BaSrCrRuO6 (F-43m)
functional: DFT-r2SCAN
ΔE<sub>f</sub>: -2.40 eV/atom

Lu<sub>4</sub>Fe<sub>3</sub>O<sub>12</sub> (No. 5)
functional: r2SCAN+U
largest atomic magnetic moment: 4.07 μ_B
magnetic polarization J: 0.11 T
energy of the lowest non-ferromagnetic order relative to the ferromagnetic state: -27 meV per magnetic atom

BaIn<sub>6</sub>Ge<sub>2</sub> (No. 123)
functional: DFT-r2SCAN
magnetic moment: 0.00 μB/atom

Hf<sub>2</sub>ZrO<sub>6</sub> (No. 71)
functional: PBE0
calculated VBM–CBM gap: 5.97 eV

elpasolite Cs₂NaBiF₆ (Fm3̄m)
functional: DFT-r2SCAN
modulus of elasticity in shear: 19.4 GPa
Young's modulus: 50 GPa

Li<sub>3</sub>DyS<sub>3</sub> (No. 148)
functional: DFT-r2SCAN
ΔE<sub>f</sub>: -1.84 eV/atom

K3AuGe4 (Pmmn)
functional: DFT-r2SCAN
isotopically pure average lattice thermal conductivity at room temperature (r2SCAN, BTE): 0.69 W/(m·K)
four-phonon scattering fraction for heat-carrying modes at room temperature from the Boltzmann transport equation with r2SCAN: 17 %

β-InSe, at 2 GPa
functional: LAK
calculated direct band gap: 1.363 eV
measured: InSe (P63/mmc) at ambient pressure: band gap = 1.27 eV (300 K, optical absorption)

ordered Sr<sub>0.5</sub>Ca<sub>0.5</sub>FeO<sub>2</sub> (No. 139), start: r²SCAN
functional: G₀W₀@r2SCAN
r2SCAN+G0W0 band gap: 1.07 eV
minimum spin-conserving direct band gap (r2SCAN+G0W0): 1.31 eV
CBM exchange splitting ΔE<sub>ex</sub> (G₀W₀/r²SCAN): 0.00 eV
valence band edge spin splitting (G0W0 on r2SCAN): 0.00 eV

double perovskite Ba<sub>2</sub>DySbO<sub>6</sub>
functional: DFT-PBE
remark: 4f moments left out
magnetic moment: 0.00 μB/atom

NaGe<sub>2</sub>N<sub>3</sub> (No. 44)
functional: DD-r2SCANH with spin-orbit coupling
offset of the lowest direct gap above the band gap computed with DD-r²SCANH: 0.23 eV

BiSbSTe<sub>2</sub> (No. 160)
functional: MACE-MPA-0+D3(BJ) (machine-learned potential)
stiffness matrix element C44: 24.93 GPa
VRH Poisson's ratio: 0.309

Ti2TaAl5 (P4/mmm)
functional: PET-OMAD-S (machine-learned potential)
lowest zone-center optical phonon frequency (negative if imaginary): 134.1 1/cm

SCl<sub>4</sub> (No. 160)
functional: r2SCAN+D4
V/N: 27.3 Å³ per atom

CuPSe<sub>3</sub> (No. 162)
functional: DFT-r2SCAN
calculated VBM–CBM gap: 0.00 eV

(100) YSc<sub>2</sub>InN<sub>4</sub> surface (No. 139), 9.3 Å film
functional: DFT-PBEsol
avg. NN distance r<sub>NN</sub>: 2.221 Å
film thickness measured between the outermost atomic centers: 7.186 Å
minimum distance between any two atoms: 2.145 Å